Calculated properties

With DFT-r2SCAN, we obtain for Ca2SnO4 [Pbam, no. 55] a dω_max/dP of 4.1 cm-1/GPa, a mode Grüneisen parameter γ of the highest optical phonon of 0.87, a minimum phonon Gruneisen parameter with a low-frequency cutoff of 50 cm-1 of 0.3 and a K_0 of 132 GPa. Experiment gives it a bulk modulus of 125 GPa (orthorhombic Pb2PtO4-type, 300 K, high-pressure synchrotron powder XRD).